Simulation summary

[r2SCAN+rVV10] Sc2RhTa3O6F12 (P-3): mass density = 5.39 g cm⁻³, energy above the convex hull of competing phases = 63 meV/atom, cohesive energy of the solid = 6.12 eV atom⁻¹
[r2SCAN+rVV10] amorphous Si79Mg21 oxide (remark: a learned potential made the glass): ρ = 2.380 g cm⁻³, tensile modulus = 69.142 GPa, mean cation coordination number = 4.070, average bond distance = 1.707 Å, energy of formation ΔEf = -2.954 eV atom⁻¹
[r²SCAN] Sc6Ni2Ga3Sn intermetallic (I4mm): mass density = 5.394 g cm⁻³, ⟨dNN⟩ = 2.819 Å, length of lattice vector a = 4.502 Å, c-axis lattice parameter = 21.72 Å, ⟨d⟩ from the Ni site to its 8 NNs = 2.729 Å
[r²SCAN] CoPd (Cmcm): mass density = 10.46 g cm⁻³, energy above the convex hull of competing phases = 50 meV/atom, cohesive energy of the solid = 4.38 eV atom⁻¹, density of states at the Fermi level = 0.59 per eV per atom
[HSE06] Sr2OSe (P4/nmm): mass density = 4.505 g cm⁻³, ⟨dNN⟩ = 2.586 Å, length of lattice vector a = 4.648 Å, c-axis lattice parameter = 9.222 Å, mean first-shell distance ⟨R⟩ for the Sr site = 2.438 Å
[r2SCAN+rVV10] NaCdBi intermetallic (P6_3mc): mass density = 6.94 g cm⁻³, energy above the convex hull of competing phases = -75 meV/atom, cohesive energy of the solid = 2.00 eV atom⁻¹, density of states at the Fermi level = 0.01 per eV per atom
[r²SCAN] aluminum hafnium nitride (AlHf4N3) (P6_3/mmc): mass density = 11.94 g cm⁻³, energy above the convex hull of competing phases = 21 meV/atom, cohesive energy of the solid = 6.97 eV atom⁻¹, density of states at the Fermi level = 0.23 per eV per atom
[r²SCAN] In2Al2N3As (Pm): mass density = 5.385 g cm⁻³, ⟨dNN⟩ = 2.077 Å, length of lattice vector a = 5.892 Å, length of lattice vector b = 3.441 Å, c-axis lattice parameter = 6.094 Å, angle between the a and c axes of the conventional cell = 90.85 degrees
[r²SCAN] Ta2O5 (C2/c): mass density = 6.84 g cm⁻³, energy above the convex hull of competing phases = 107 meV/atom, cohesive energy of the solid = 7.29 eV atom⁻¹ [measured: Ta2O5 (phase not stated): density 8.2 g/cm³ (printed as specific gravity); Ta2O5 (rhombic): cohesive energy 7.1745 eV per atom (0 K)]
[r²SCAN] SrPd4P2 (P42/mnm): mass density = 8.14 g cm⁻³, energy above the convex hull of competing phases = 47 meV/atom, cohesive energy of the solid = 4.33 eV atom⁻¹, density of states at the Fermi level = 0.51 per eV per atom
[r²SCAN] hafnium iron nitride (Hf4FeN2) (Cmcm): mass density = 13.09 g cm⁻³, energy above the convex hull of competing phases = 29 meV/atom, cohesive energy of the solid = 6.85 eV atom⁻¹, density of states at the Fermi level = 0.38 per eV per atom
[r2SCAN+rVV10] amorphous Ti54Ba24Nb22 oxide (remark: a learned potential made the glass): ρ = 4.486 g cm⁻³, tensile modulus = 75.547 GPa, mean cation coordination number = 6.217, average bond distance = 2.222 Å, energy of formation ΔEf = -3.257 eV atom⁻¹
[r2SCAN+rVV10] Hg4SiO4 (P-1): mass density = 9.44 g cm⁻³, energy above the convex hull of competing phases = 35 meV/atom, cohesive energy of the solid = 3.34 eV atom⁻¹
[r²SCAN] cubic Laves phase HfW2: mass density = 16.62 g cm⁻³, energy above the convex hull of competing phases = -166 meV/atom, cohesive energy of the solid = 7.60 eV atom⁻¹, density of states at the Fermi level = 0.36 per eV per atom [measured: density 16.8 g/cm³ (approximate)]
[r²SCAN] indium telluride (In5Te) (Cmmm): mass density = 6.82 g cm⁻³
[r2SCAN+rVV10] amorphous Ta0.61Bi0.39O2.11 (remark: a learned potential made the glass): ρ = 8.22 g cm⁻³
[r2SCAN+U] AgCrF5 (C2/m): mass density = 4.28 g cm⁻³
[r²SCAN] WPtAg intermetallic (P4/nmm): mass density = 16.83 g cm⁻³, energy above the convex hull of competing phases = 54 meV/atom, cohesive energy of the solid = 5.63 eV atom⁻¹, density of states at the Fermi level = 0.40 per eV per atom
[r2SCAN+U] magnesium vanadium oxide (Mg3VO4) (Pm-3m): mass density = 4.08 g cm⁻³, energy above the convex hull of competing phases = 18 meV/atom
[r2SCAN+U] NiMoO3 (P-1): mass density = 6.25 g cm⁻³, energy above the convex hull of competing phases = 86 meV/atom
[r²SCAN] copper titanium telluride (Cu2TiTe3) (Imm2): mass density = 5.679 g cm⁻³, ⟨dNN⟩ = 2.585 Å, length of lattice vector a = 4.285 Å, length of lattice vector b = 12.57 Å, c-axis lattice parameter = 6.054 Å, ⟨d⟩ from the Ti site to its 4 NNs = 2.645 Å
[r²SCAN] TiPdSb (F-43m): mass density = 7.60 g cm⁻³, energy above the convex hull of competing phases = 82 meV/atom, cohesive energy of the solid = 4.34 eV atom⁻¹, density of states at the Fermi level = 0.74 per eV per atom
[r²SCAN] LaGaAl intermetallic (P6/mmm): mass density = 5.25 g cm⁻³, energy above the convex hull of competing phases = 34 meV/atom, cohesive energy of the solid = 4.12 eV atom⁻¹, density of states at the Fermi level = 0.49 per eV per atom
[a learned potential] amorphous Si0.7Mg0.25Y0.05O1.725: ρ = 2.521 g cm⁻³, atomic number density = 71.578 atoms/nm³, mean cation coordination number = 4.268
[r²SCAN] orthorhombic calcium metaplumbate: mass density = 7.17 g cm⁻³, energy above the convex hull of competing phases = 17 meV/atom, cohesive energy of the solid = 4.63 eV atom⁻¹
[r²SCAN] magnesium manganese iron carbide (MgMn2FeC) (P4/mmm): mass density = 5.30 g cm⁻³
[r2SCAN+rVV10] amorphous As16Ge47Se37 (remark: a learned potential made the glass): ρ = 4.82 g cm⁻³
[r²SCAN] zirconium nickel silicide (ZrNi2Si2) (I4/mmm): mass density = 6.484 g cm⁻³, ⟨dNN⟩ = 2.381 Å, length of lattice vector a = 3.751 Å, c-axis lattice parameter = 9.639 Å, ⟨d⟩ from the Zr site to its 16 NNs = 2.975 Å [measured: a = 3.75, c = 9.68 Å (diffraction)]
[r²SCAN] PtAg3Ga4 intermetallic (R3): mass density = 10.07 g cm⁻³, ⟨dNN⟩ = 2.650 Å, length of lattice vector a = 7.199 Å, c-axis lattice parameter = 8.787 Å, ⟨d⟩ from the Ag site to its 13 NNs = 2.914 Å
[r2SCAN+rVV10] amorphous Ge28Sn11Te61 (remark: a learned potential made the glass): ρ = 5.605 g cm⁻³, tensile modulus = 24.404 GPa, average coordination number Z = 2.810, average bond distance = 2.774 Å, energy of formation ΔEf = 0.007 eV atom⁻¹
[r²SCAN] Ga5P2AsSb2 (R3m): mass density = 5.028 g cm⁻³, ⟨dNN⟩ = 2.441 Å, length of lattice vector a = 4.081 Å, c-axis lattice parameter = 50.09 Å, ⟨d⟩ from the Ga site to its 4 NNs = 2.503 Å
[r²SCAN] Y3Co2B2N3 (I4/mmm): mass density = 6.26 g cm⁻³, energy above the convex hull of competing phases = -3 meV/atom, cohesive energy of the solid = 6.17 eV atom⁻¹, density of states at the Fermi level = 0.20 per eV per atom